When α-cristobalite silicon(IV) oxide (SiO2) (space group P4<sub>1</sub>2<sub>1</sub>2) (at 1.5 GPa) is calculated with PET-OMAD-S (machine-learned potential), the lowest optical phonon at the zone centre (negative if imaginary) is 57.22 cm⁻¹, the mean linear thermal expansion coefficient at 300 K is 17.94 10⁻⁶/K, the mean Grüneisen parameter at 300 K is 0.507, the heat capacity at constant pressure at 300 K is 45.54 J/(mol K) and the entropy at 298.15 K is 45.12 J/(mol K). In experiments on SiO2 (quartz, P3121) at ambient pressure, the Grüneisen parameter is 0.667. In experiments on SiO2 (α-cristobalite, P41212) at ambient pressure, the linear thermal expansion coefficient is 12.5 10⁻⁶/K (293 to 373 K), the heat capacity is 44.2 J/(mol K) and the standard entropy is 43.4 J/(mol K) (298 K).
We ran DFT (PBEsol) on Ge<sub>2</sub>Ni<sub>2</sub>Sr (space group I4/mmm) and found that its lowest optical phonon at the zone centre (negative if imaginary) is 71.53 cm⁻¹, its mean linear thermal expansion coefficient at 300 K is 18.43 10⁻⁶/K, its mean Grüneisen parameter at 300 K is 1.908, its heat capacity at constant pressure at 300 K is 124.15 J/(mol K) and its entropy at 298.15 K is 181.95 J/(mol K).
We ran DFT (PBEsol) on TiAl3-type Ga<sub>3</sub>Ta and found that its lowest optical phonon at the zone centre (negative if imaginary) is 84.79 cm⁻¹, its mean linear thermal expansion coefficient at 300 K is 11.52 10⁻⁶/K, its thermal expansion coefficient across the c axis at 300 K is 11.19 10⁻⁶/K, its thermal expansion coefficient along the c axis at 300 K is 12.19 10⁻⁶/K, its mean Grüneisen parameter at 300 K is 1.906 and its heat capacity at constant pressure at 300 K is 97.40 J/(mol K).
When Cd2ZnTe3 (space group I-4m2) is calculated with PET-OMAD-S (machine-learned potential), the lowest optical phonon at the zone centre (negative if imaginary) is 37.83 cm⁻¹, the mean linear thermal expansion coefficient at 300 K is 4.928 10⁻⁶/K, the mean Grüneisen parameter at 300 K is 0.500, the heat capacity at constant pressure at 300 K is 145.86 J/(mol K) and the entropy at 298.15 K is 271.20 J/(mol K).
We ran DFT (PBE) on 3R-copper aluminum dioxide (CuAlO2) and found that its lowest optical phonon at the zone centre (negative if imaginary) is 148.1 cm⁻¹, its mean linear thermal expansion coefficient at 300 K is 7.258 10⁻⁶/K, its thermal expansion coefficient across the c axis at 300 K is 9.590 10⁻⁶/K, its thermal expansion coefficient along the c axis at 300 K is 2.594 10⁻⁶/K, its mean Grüneisen parameter at 300 K is 1.202 and its heat capacity at constant pressure at 300 K is 72.84 J/(mol K). Measurements on it find a linear thermal expansion coefficient of 11 10⁻⁶/K (delafossite, along a), a linear thermal expansion coefficient of 4.1 10⁻⁶/K (delafossite, along c, 298 to 1273 K) and a linear thermal expansion coefficient of 4.1 10⁻⁶/K (delafossite, along c).
When magnesite (magnesium carbonate) (MgCO3) (space group R-3c) is calculated with DFT (PBEsol), the lowest optical phonon at the zone centre (negative if imaginary) is 213.5 cm⁻¹, the mean linear thermal expansion coefficient at 300 K is 10.88 10⁻⁶/K, the mean Grüneisen parameter at 300 K is 1.322, the heat capacity at constant pressure at 300 K is 76.50 J/(mol K) and the entropy at 298.15 K is 65.45 J/(mol K). In experiments on MgCO3 (R-3c), the linear thermal expansion coefficient is 11 10⁻⁶/K (calcite), the Grüneisen parameter is 1.4 (magnesite, macroscopic thermodynamic value), the heat capacity is 75.52 J/(mol K) (298 K) and the standard entropy is 65.7 J/(mol K) (298 K).
When N<sub>2</sub>NbV (space group P-6m2) is calculated with PET-OMAD-S (machine-learned potential), the lowest optical phonon at the zone centre (negative if imaginary) is 243.2 cm⁻¹, the mean linear thermal expansion coefficient at 300 K is 5.301 10⁻⁶/K, the thermal expansion coefficient across the c axis at 300 K is 4.880 10⁻⁶/K, the thermal expansion coefficient along the c axis at 300 K is 6.143 10⁻⁶/K, the mean Grüneisen parameter at 300 K is 1.545 and the heat capacity at constant pressure at 300 K is 72.40 J/(mol K).
We ran DFT (PBEsol) on ordered Cd<sub>0.5</sub>Hg<sub>0.5</sub>Se (space group P-4m2) and found that its lowest optical phonon at the zone centre (negative if imaginary) is 25.78 cm⁻¹, its mean linear thermal expansion coefficient at 300 K is 2.882 10⁻⁶/K, its mean Grüneisen parameter at 300 K is 0.320, its heat capacity at constant pressure at 300 K is 48.38 J/(mol K) and its entropy at 298.15 K is 93.20 J/(mol K).
We ran PET-OMAD-S (machine-learned potential) on NiSbY (space group F-43m) and found that its lowest optical phonon at the zone centre (negative if imaginary) is 168.1 cm⁻¹, its mean linear thermal expansion coefficient at 300 K is 10.64 10⁻⁶/K, its mean Grüneisen parameter at 300 K is 1.601, its heat capacity at constant pressure at 300 K is 72.45 J/(mol K) and its entropy at 298.15 K is 103.47 J/(mol K).
When Heusler GaNi<sub>2</sub>Zr is calculated with DFT (PBEsol), the lowest optical phonon at the zone centre (negative if imaginary) is 102.1 cm⁻¹, the mean linear thermal expansion coefficient at 300 K is 12.92 10⁻⁶/K, the mean Grüneisen parameter at 300 K is 2.252, the heat capacity at constant pressure at 300 K is 99.64 J/(mol K) and the entropy at 298.15 K is 145.44 J/(mol K).
We ran DFT (PBEsol) on NRuTa (space group P4/nmm) and found that its lowest optical phonon at the zone centre (negative if imaginary) is 69.87 cm⁻¹, its mean linear thermal expansion coefficient at 300 K is 6.705 10⁻⁶/K, its mean Grüneisen parameter at 300 K is 2.153, its heat capacity at constant pressure at 300 K is 64.02 J/(mol K) and its entropy at 298.15 K is 81.03 J/(mol K).
We ran DFT (PBEsol) on NiCu2 (space group Immm) and found that its lowest optical phonon at the zone centre (negative if imaginary) is 166.1 cm⁻¹, its mean linear thermal expansion coefficient at 300 K is 12.40 10⁻⁶/K, its mean Grüneisen parameter at 300 K is 1.951, its heat capacity at constant pressure at 300 K is 72.30 J/(mol K) and its entropy at 298.15 K is 88.47 J/(mol K).
When B11 CuTi is calculated with DFT (PBEsol), the lowest optical phonon at the zone centre (negative if imaginary) is 182.4 cm⁻¹, the mean linear thermal expansion coefficient at 300 K is 10.08 10⁻⁶/K, the mean Grüneisen parameter at 300 K is 1.562, the heat capacity at constant pressure at 300 K is 47.62 J/(mol K) and the entropy at 298.15 K is 59.40 J/(mol K).
We ran DFT (PBEsol) on half-Heusler LuPdSb (space group F-43m) and found that its lowest optical phonon at the zone centre (negative if imaginary) is 142.3 cm⁻¹, its mean linear thermal expansion coefficient at 300 K is 10.03 10⁻⁶/K, its mean Grüneisen parameter at 300 K is 1.739, its heat capacity at constant pressure at 300 K is 73.56 J/(mol K) and its entropy at 298.15 K is 117.78 J/(mol K).
When Cu3Au-type Ir<sub>3</sub>Zr is calculated with DFT (PBEsol), the lowest optical phonon at the zone centre (negative if imaginary) is 142.5 cm⁻¹, the mean linear thermal expansion coefficient at 300 K is 6.565 10⁻⁶/K, the mean Grüneisen parameter at 300 K is 2.216, the heat capacity at constant pressure at 300 K is 98.32 J/(mol K) and the entropy at 298.15 K is 137.88 J/(mol K).
When ordered In<sub>0.5</sub>Al<sub>0.5</sub>P (space group P-4m2) is calculated with PET-OMAD-S (machine-learned potential), the lowest optical phonon at the zone centre (negative if imaginary) is 88.70 cm⁻¹, the mean linear thermal expansion coefficient at 300 K is 3.232 10⁻⁶/K, the mean Grüneisen parameter at 300 K is 0.449, the heat capacity at constant pressure at 300 K is 43.58 J/(mol K) and the entropy at 298.15 K is 54.70 J/(mol K).
When CuRuTi<sub>2</sub> (space group P4/mmm) is calculated with PET-OMAD-S (machine-learned potential), the lowest optical phonon at the zone centre (negative if imaginary) is 136.7 cm⁻¹, the mean linear thermal expansion coefficient at 300 K is 11.22 10⁻⁶/K, the mean Grüneisen parameter at 300 K is 1.944, the heat capacity at constant pressure at 300 K is 95.24 J/(mol K) and the entropy at 298.15 K is 130.28 J/(mol K).
When Heusler ScPd2Sn (space group Fm-3m) is calculated with PET-OMAD-S (machine-learned potential), the lowest optical phonon at the zone centre (negative if imaginary) is 81.23 cm⁻¹, the mean linear thermal expansion coefficient at 300 K is 16.86 10⁻⁶/K, the mean Grüneisen parameter at 300 K is 2.772, the heat capacity at constant pressure at 300 K is 100.20 J/(mol K) and the entropy at 298.15 K is 164.60 J/(mol K).
When wurtzite MgS (space group P63mc) is calculated with PET-OMAD-S (machine-learned potential), the lowest optical phonon at the zone centre (negative if imaginary) is 79.17 cm⁻¹, the mean linear thermal expansion coefficient at 300 K is 8.111 10⁻⁶/K, the mean Grüneisen parameter at 300 K is 0.822, the heat capacity at constant pressure at 300 K is 44.34 J/(mol K) and the entropy at 298.15 K is 53.58 J/(mol K). Experiment gives MgS (Fm-3m) a heat capacity of 45.58 J/(mol K) (298 K). Experiment gives MgS (cubic, Fm-3m) a linear thermal expansion coefficient of 14.6 10⁻⁶/K. Experiment gives MgS (niningerite, Fm-3m) a standard entropy of 50.3 J/(mol K) (298.15 K).
When LuAuSn (space group F-43m) is calculated with DFT (PBEsol), the lowest optical phonon at the zone centre (negative if imaginary) is 132.1 cm⁻¹, the mean linear thermal expansion coefficient at 300 K is 10.34 10⁻⁶/K, the mean Grüneisen parameter at 300 K is 1.737, the heat capacity at constant pressure at 300 K is 74.25 J/(mol K) and the entropy at 298.15 K is 126.54 J/(mol K).
When anti-CdCl2-type Cs2O (space group R-3m) (at 3 GPa) is calculated with DFT (PBEsol), the lowest optical phonon at the zone centre (negative if imaginary) is 62.94 cm⁻¹, the mean linear thermal expansion coefficient at 300 K is 19.05 10⁻⁶/K, the thermal expansion coefficient across the c axis at 300 K is 41.77 10⁻⁶/K, the thermal expansion coefficient along the c axis at 300 K is -26.39 10⁻⁶/K, the mean Grüneisen parameter at 300 K is 1.230 and the heat capacity at constant pressure at 300 K is 73.23 J/(mol K). Measurements on Cs2O (R-3m) at ambient pressure find a heat capacity of 76 J/(mol K) (298 K).
When In2AlP3 (space group I-4m2) is calculated with PET-OMAD-S (machine-learned potential), the lowest optical phonon at the zone centre (negative if imaginary) is 63.63 cm⁻¹, the mean linear thermal expansion coefficient at 300 K is 3.766 10⁻⁶/K, the mean Grüneisen parameter at 300 K is 0.518, the heat capacity at constant pressure at 300 K is 132.54 J/(mol K) and the entropy at 298.15 K is 172.92 J/(mol K).
We ran DFT (PBEsol) on CPbY<sub>3</sub> (space group Pm-3m) and found that its lowest optical phonon at the zone centre (negative if imaginary) is 89.81 cm⁻¹, its mean linear thermal expansion coefficient at 300 K is 8.764 10⁻⁶/K, its mean Grüneisen parameter at 300 K is 1.333, its heat capacity at constant pressure at 300 K is 116.60 J/(mol K) and its entropy at 298.15 K is 173.55 J/(mol K).
We ran DFT (PBEsol) on CNNaO (space group R3m) and found that its lowest optical phonon at the zone centre (negative if imaginary) is 116.8 cm⁻¹, its mean linear thermal expansion coefficient at 300 K is 37.98 10⁻⁶/K, its thermal expansion coefficient across the c axis at 300 K is 52.78 10⁻⁶/K, its thermal expansion coefficient along the c axis at 300 K is 8.370 10⁻⁶/K, its mean Grüneisen parameter at 300 K is 1.304 and its heat capacity at constant pressure at 300 K is 75.56 J/(mol K). Experiment gives CNNaO (R3m) a heat capacity of 86.6 J/(mol K) (298 K).
We ran PET-OMAD-S (machine-learned potential) on hcp Mg (space group P63/mmc) (at 0.5 GPa) and found that its lowest optical phonon at the zone centre (negative if imaginary) is 129.3 cm⁻¹, its mean linear thermal expansion coefficient at 300 K is 27.00 10⁻⁶/K, its thermal expansion coefficient across the c axis at 300 K is 29.99 10⁻⁶/K, its thermal expansion coefficient along the c axis at 300 K is 21.02 10⁻⁶/K, its mean Grüneisen parameter at 300 K is 1.725 and its heat capacity at constant pressure at 300 K is 24.41 J/(mol K). Experiment gives Mg (P63/mmc) at ambient pressure a linear thermal expansion coefficient of 27 10⁻⁶/K (>99% pure), a linear thermal expansion coefficient of 27.1 10⁻⁶/K (in the basal plane, 293 K), a linear thermal expansion coefficient of 26 10⁻⁶/K (along c, 293 K) and a Grüneisen parameter of 1.46 (at normal volume (V/V0 = 1)). Experiment gives Mg (hcp, P63/mmc) at ambient pressure a heat capacity of 24.62 J/(mol K) (293 K).
When Pd<sub>2</sub>SnY (space group Fm-3m) is calculated with DFT (PBEsol), the lowest optical phonon at the zone centre (negative if imaginary) is 67.04 cm⁻¹, the mean linear thermal expansion coefficient at 300 K is 18.64 10⁻⁶/K, the mean Grüneisen parameter at 300 K is 3.196, the heat capacity at constant pressure at 300 K is 103.92 J/(mol K) and the entropy at 298.15 K is 183.92 J/(mol K).
When AsGa<sub>3</sub>P<sub>2</sub> (space group I-4m2) is calculated with DFT (PBEsol), the lowest optical phonon at the zone centre (negative if imaginary) is 79.17 cm⁻¹, the mean linear thermal expansion coefficient at 300 K is 5.430 10⁻⁶/K, the mean Grüneisen parameter at 300 K is 0.728, the heat capacity at constant pressure at 300 K is 134.46 J/(mol K) and the entropy at 298.15 K is 171.12 J/(mol K).
When Ga3PSb2 (space group Imm2) is calculated with DFT (PBEsol), the lowest optical phonon at the zone centre (negative if imaginary) is 51.91 cm⁻¹, the mean linear thermal expansion coefficient at 300 K is 6.207 10⁻⁶/K, the mean Grüneisen parameter at 300 K is 0.741, the heat capacity at constant pressure at 300 K is 140.04 J/(mol K) and the entropy at 298.15 K is 208.50 J/(mol K).
We ran DFT (PBEsol) on CsTe<sub>2</sub>Y (space group R-3m) and found that its lowest optical phonon at the zone centre (negative if imaginary) is 54.04 cm⁻¹, its mean linear thermal expansion coefficient at 300 K is 16.18 10⁻⁶/K, its thermal expansion coefficient across the c axis at 300 K is 14.05 10⁻⁶/K, its thermal expansion coefficient along the c axis at 300 K is 20.44 10⁻⁶/K, its mean Grüneisen parameter at 300 K is 1.329 and its heat capacity at constant pressure at 300 K is 99.80 J/(mol K).
When PdGa (space group P213) is calculated with PET-OMAD-S (machine-learned potential), the lowest optical phonon at the zone centre (negative if imaginary) is 93.82 cm⁻¹, the mean linear thermal expansion coefficient at 300 K is 14.31 10⁻⁶/K, the mean Grüneisen parameter at 300 K is 2.236, the heat capacity at constant pressure at 300 K is 49.18 J/(mol K) and the entropy at 298.15 K is 73.06 J/(mol K).
When OsS2 (space group Pnnm) is calculated with DFT (PBEsol), the lowest optical phonon at the zone centre (negative if imaginary) is 129.4 cm⁻¹, the mean linear thermal expansion coefficient at 300 K is 5.772 10⁻⁶/K, the mean Grüneisen parameter at 300 K is 1.451, the heat capacity at constant pressure at 300 K is 62.67 J/(mol K) and the entropy at 298.15 K is 61.50 J/(mol K). In the lab, OsS2 (Pa-3) shows a heat capacity of 14.861 cal/(mol K) (298 K) and a standard entropy of 13 cal/(mol K) (298 K).
When antiperovskite OPbSr<sub>3</sub> (space group Pm-3m) is calculated with DFT (PBEsol), the lowest optical phonon at the zone centre (negative if imaginary) is 69.27 cm⁻¹, the mean linear thermal expansion coefficient at 300 K is 16.07 10⁻⁶/K, the heat capacity at constant pressure at 300 K is 121.75 J/(mol K) and the entropy at 298.15 K is 204.60 J/(mol K).